In the gas phase, Br has an electron affinity of 3.36 eV as a free atom.

Kr has no positive electron affinity: its atomic anion is unbound.